First-principles data

DFT (PBEsol) gives GaAlP<sub>2</sub> [P3m1] a lowest zone-center optical phonon frequency (negative if imaginary) of 88.54 cm⁻¹, a mean phonon thermal conductivity κ<sub>ph</sub> at a temperature of 300 K of 49.37 W/m·K, a κ<sub>L</sub> (⊥ c, 300 K) of 53.50 W/m·K, a κ<sub>L</sub> along the c axis at 300 K of 41.10 W/m·K and an average κ<sub>L</sub> at 300 K (isotopically pure) of 50.49 W/m·K.

PET-OMAD-S+D3(BJ) (machine-learned potential) gives Ga<sub>2</sub>AlAs<sub>3</sub> [P3m1] (+3% biaxial strain in the (0001) plane, other dimensions held) a lowest zone-center optical phonon frequency (negative if imaginary) of 53.96 cm⁻¹.

DFT (PBEsol) gives α-Sn [Fd-3m] (-2% uniaxial strain along [111]) a lowest zone-center optical phonon frequency (negative if imaginary) of 184.9 cm⁻¹.

PET-OMAD-S (machine-learned potential) predicts that Hf<sub>2</sub>TaC<sub>3</sub> [P-3m1] has a lowest zone-center optical phonon frequency (negative if imaginary) of 112.4 cm⁻¹.

DFT (PBEsol) predicts that lutetium [P6<sub>3</sub>/mmc] (+2% uniaxial strain along [0001], other dimensions held) has a lowest zone-center optical phonon frequency (negative if imaginary) of 69.21 cm⁻¹, a phonon contribution to the basal-plane electrical resistivity at 300 K of 58.59 micro-ohm cm, a phonon-limited resistivity along the c axis at 300 K of 28.41 micro-ohm cm, a λ of 0.600 and an electron mean free path λ (300 K) of 2.445 nm. In the lab, unstrained Lu (P63/mmc) shows a resistivity of 76.6 μΩ cm (in the basal plane, 295 K, handbook value), a resistivity of 34.7 μΩ cm (single crystal, along c, 298 K) and an electron–phonon coupling constant of 0.31.

MEAM (force field) gives α-Ti [P63/mmc] (at 12 GPa) a lowest zone-center optical phonon frequency (negative if imaginary) of 181.7 cm⁻¹.

DFT (PBEsol) predicts that TaNbC<sub>2</sub> [P-3m1] has a lowest zone-center optical phonon frequency (negative if imaginary) of 81.87 cm⁻¹, a phonon contribution to the basal-plane electrical resistivity at 300 K of 39.30 micro-ohm cm, a phonon-limited resistivity along the c axis at 300 K of 22.25 micro-ohm cm, a λ of 0.674 and an electron mean free path λ (300 K) of 3.790 nm.

r2SCAN meta-GGA gives spinel Y2CdS4 [Fd-3m] (-1.5% biaxial strain in the (001) plane) a lowest zone-center optical phonon frequency (negative if imaginary) of 57.63 cm⁻¹, a direction-averaged optical dielectric constant of 5.556 and a mean long-wavelength refractive index of 2.357.

bond-order (force field) predicts that gallium arsenide (+2.4% uniaxial strain along [110]) has a lowest zone-center optical phonon frequency (negative if imaginary) of 300.8 cm⁻¹.

PET-OMat-S (machine-learned potential) gives BeHgS<sub>2</sub> [R3m] a lowest zone-center optical phonon frequency (negative if imaginary) of 61.47 cm⁻¹.

MACE-MPA-0 (machine-learned potential) predicts that rock-salt tantalum carbide [Fm-3m] (+1.6% biaxial strain in the (001) plane, other dimensions held) has a lowest zone-center optical phonon frequency (negative if imaginary) of 384.8 cm⁻¹.

PET-OMAD-S (machine-learned potential) gives TaMoC2 [P-3m1] (on the lattice of TaNbC2) a lowest zone-center optical phonon frequency (negative if imaginary) of 132.3 cm⁻¹.

DFT (PBEsol) gives MoWN<sub>2</sub> [P-6m2] a lowest zone-center optical phonon frequency (negative if imaginary) of 119.0 cm⁻¹.

DFT (PBEsol) gives GaNaTe2 [I-42d] a lowest zone-center optical phonon frequency (negative if imaginary) of 29.47 cm⁻¹.

DFT (PBEsol) predicts that alpha-B [R-3m] has a lowest zone-center optical phonon frequency (negative if imaginary) of 488.7 cm⁻¹, a mean phonon thermal conductivity κ<sub>ph</sub> at a temperature of 300 K of 113.7 W/m·K, a κ<sub>L</sub> (⊥ c, 300 K) of 86.79 W/m·K, a κ<sub>L</sub> along the c axis at 300 K of 167.6 W/m·K and an average κ<sub>L</sub> at 300 K (isotopically pure) of 132.7 W/m·K. In experiments on B (phase not stated), the thermal conductivity is 27 W/(m K) (300 K). In experiments on B (rhombohedral, R-3m), the thermal conductivity is 27 W/(m K) (298 K). In experiments on B (β, R-3m), the thermal conductivity is 0.27 W/(cm K), or 27 W/(m K) (single crystal, 290 K, averaged over crystal directions).

PET-OMat-S (machine-learned potential) gives LaVBN [P4/nmm] a lowest zone-center optical phonon frequency (negative if imaginary) of 102.8 cm⁻¹.